Q: What does r2SCAN give for Ta2Nb2Co4SiGe3 [I-42m] (remark: doubtful)?
A: The CBM effective mass is 0.62 m₀.

Q: What does r2SCAN+U and HSE06 give for monoclinic NiCO4 [P21]?
A: The elastic constant C11 is 149 GPa, the elastic constant C12 is 41.1 GPa, the elastic constant C13 is 53.2 GPa, the elastic constant C22 is 95.1 GPa, the elastic constant C23 is 47.9 GPa and the elastic constant C33 is 196 GPa.

Q: What does r2SCAN give for ZrMo [Imma] (remark: metallic, and in good metals electrons carry most of the heat)?
A: The K/μ is 2.99, the longitudinal elastic wave velocity (vl) is 5.06 km s⁻¹, the shear wave velocity is 2.43 km s⁻¹, the mean sound velocity vm is 2.74 km s⁻¹, the TD is 306 K and the minimum phonon thermal conductivity is 0.78 W m-1 K-1.

Task: estimate the r2SCAN+rVV10 with HSE06 band edges result for a film of cubic HfN(100) on cubic PbS(100) (remark: this method failed a lab check: a barrier's change between two metals on one substrate).
Answer: Schottky barrier height for holes 0.27 eV

Task: estimate the r2SCAN result for orthorhombic Ta2Nb3B6 [Cmmm].
Answer: ρ_calc 9.92 g/cm^3, signed distance to the hull of all other phases (positive above) 1 meV/atom, atomization energy per atom 7.43 eV per atom and N(EF) 0.24 per eV per atom

Task: estimate the r2SCAN result for rhombohedral YCu8 [R-3m].
Answer: bulk modulus B0 133 GPa

Q: What does HSE06 + spin-orbit coupling give for monoclinic Ba2ZnSbN [P21/m]?
A: The undoped Seebeck coefficient at 600 K is 410 μV/K and the undoped Seebeck coefficient at 900 K is 284 μV/K.

Task: estimate the r2SCAN+U result for rhombohedral BaMn2(PO4)2 [R-3].
Answer: ΔHf -2.7 eV per atom

Task: estimate the r2SCAN result for tetragonal V2Co2Ir2ZnAl [P-4m2].
Answer: per-atom electron population of the occupied Zn(3d) states 9.9, occupied Zn 3d band center relative to the Fermi level -7.47 eV, per-atom electron population of the occupied Al(3p) states 2.6 and occupied Al 3p band center relative to the Fermi level -4.22 eV

Task: estimate the HSE06 + spin-orbit coupling result for tetragonal Ag2InAlTe4 [I-4].
Answer: Sa (undoped, 900 K) -448 μV/K and undoped c-axis Seebeck coefficient at 900 K -405 μV/K

Q: What does r2SCAN give for Hf2VRh [P4/mmm]?
A: The calculated Eg^SOC is 0.00 eV.

Task: estimate the r2SCAN result for hexagonal KMo3Se3 [P63/m] (remark: metallic, and in good metals electrons carry most of the heat).
Answer: K/μ 1.73, longitudinal elastic wave velocity (vl) 3.31 km s⁻¹, shear wave velocity 1.89 km s⁻¹, mean sound velocity vm 2.10 km s⁻¹, TD 219 K and minimum phonon thermal conductivity 0.48 W m-1 K-1

Task: estimate the r2SCAN result for tetragonal VAu3 [P4/mmm].
Answer: orbital-resolved DOS at EF for V 3d (eV⁻¹ per V atom) 0.77 and orbital-resolved DOS at EF for Au 5d (eV⁻¹ per Au atom) 0.086

Task: estimate the r2SCAN+U result for orthorhombic Rb2NaU2O7 [Cmcm].
Answer: per-atom electron population of the occupied O(2p) states 4.7 and centroid of the occupied O 2p PDOS (E_VBM = 0) -2.96 eV

Q: What does phonons alone in r2SCAN, at 300 K give for Lu3GaSe2 [I4/mmm]?
A: The electronic mean free path ℓ at T = 300 K calculated with r²SCAN is 8.4 nm.

Task: estimate the BLYP result for hexagonal VCo3 [P63/mmc].
Answer: ΔHf -0.2 eV per atom

Q: What does r2SCAN give for tetragonal HfZr2Ru5B2 [P4/mbm]?
A: The average QTAIM atomic volume of Hf is 12.4 Å³, the average QTAIM atomic volume of Zr is 12.7 Å³, the average QTAIM atomic volume of Ru is 17.4 Å³ and the average QTAIM atomic volume of B is 7.9 Å³.

Task: estimate the r2SCAN result for tetragonal GdScGe [I4/mmm].
Answer: interband part of Im ε(ω) at a photon energy of 3 eV 11 and interband part of Im ε(ω) at a photon energy of 5 eV 8.9

Q: What does HSE06 give for an aluminum vacancy in orthorhombic Ga2AlN3 [Imm2]?
A: The acceptor ionization energy (-/0) is 1.78 eV, the (-/0) CTL below the CBM is 1.99 eV, the (2-/-) CTL above the VBM is 2.16 eV, the (2-/-) CTL below the CBM is 1.60 eV, the (3-/2-) CTL above the VBM is 2.77 eV and the (3-/2-) CTL below the CBM is 0.99 eV.

Q: What does HSE06 + spin-orbit coupling give for rhombohedral As2SeS2 [R-3m]?
A: The undoped electrical conductivity over relaxation time along the a axis at 600 K is 0.00023 ×10¹⁸ per Ω m s, the undoped electrical conductivity over relaxation time along the a axis at 900 K is 0.018 ×10¹⁸ per Ω m s, the σc/τ (undoped, 600 K) is 6.9e-05 ×10¹⁸ per Ω m s and the σc/τ (undoped, 900 K) is 0.0057 ×10¹⁸ per Ω m s.

Q: What does PBEsol+D3 give for rhombohedral NaClF6 [R-3] (remark: doubtful)?
A: The CBM effective mass is 2.37 m₀.

Task: estimate the r2SCAN + spin-orbit coupling result for monoclinic Ga2Te2Se [Cc].
Answer: undoped thermopower at 600 K with ∇T along the direction of best electrical conduction -366 μV/K, undoped thermopower at 900 K with ∇T along the direction of best electrical conduction -569 μV/K, Seebeck coefficient α without doping (second most conductive axis, T = 600 K) -758 μV/K, Seebeck coefficient α without doping (second most conductive axis, T = 900 K) -262 μV/K, undoped Seebeck coefficient along the third-best conducting direction at 600 K 279 μV/K and undoped Seebeck coefficient along the third-best conducting direction at 900 K 218 μV/K

Q: What does HSE06 give for rhombohedral Li4TaNb3O12 [R3]?
A: The calculated electronic band gap is 5.1 eV.
In experiments on LiNb0.75Ta0.25O3 (alloy, R3c), the band gap is 4.1 eV (diffuse reflectance).

Q: What does r2SCAN give for Ba3Th2UN6 [C2/m]?
A: The EFG tensor eigenvalue Vzz for Th is 54.6 ×10²¹ V/m², the electric field gradient asymmetry η at the thorium nucleus is 0.01, the absolute value of the nuclear quadrupole coupling constant of thorium is 4106 MHz and the position of the highest-frequency peak in the thorium NQR spectrum is 1232 MHz.

Q: What does r2SCAN give for tetragonal TiTaRh2 [P4/mmm]?
A: The ρλ along the worst axis is 10.2 ×10⁻¹⁶ Ω m².

Q: What does r2SCAN+rVV10 give for triclinic KHfCl14 [P1]?
A: The net magnetic moment μ is 0.1 Bohr magnetons per atom.

Q: What does r2SCAN give for RbK2RuO4 [I-4]?
A: The calculated electronic band gap is 0.9 eV.

Task: estimate the r2SCAN+U result for monoclinic Rb2NaMnO4 [P21/m].
Answer: K/μ 2.23, longitudinal elastic wave velocity (vl) 3.86 km s⁻¹, shear wave velocity 2.05 km s⁻¹, mean sound velocity vm 2.29 km s⁻¹, TD 263 K and minimum phonon thermal conductivity 0.66 W m-1 K-1

Q: What does r2SCAN+D3(BJ) give for TiSe2 [P63mc] (+0.8% biaxial strain in the (0001) plane)?
A: The εzz (z normal to the (0001) plane) is -0.442 %.

Task: estimate the r2SCAN result for monoclinic Cs3LaF6 [C2/m].
Answer: average QTAIM atomic volume of Cs 38.4 Å³, average QTAIM atomic volume of La 19.2 Å³ and average QTAIM atomic volume of F 19.6 Å³

Task: estimate the r2SCAN+rVV10 result for an orthorhombic Ca2Si(100)/cubic BaF2(111) junction, lattice match 2.
Answer: work of separation W_sep 0.492 J/m2, smallest cross-interface atomic separation 2.16 angstrom and dipole potential step across the interface 1.02 eV

Task: estimate the r2SCAN result for rhombohedral Y3Ni7Al2 [R-3m].
Answer: real dielectric function ε1(633 nm) -9.8 and imaginary permittivity ε″ at 633 nm 18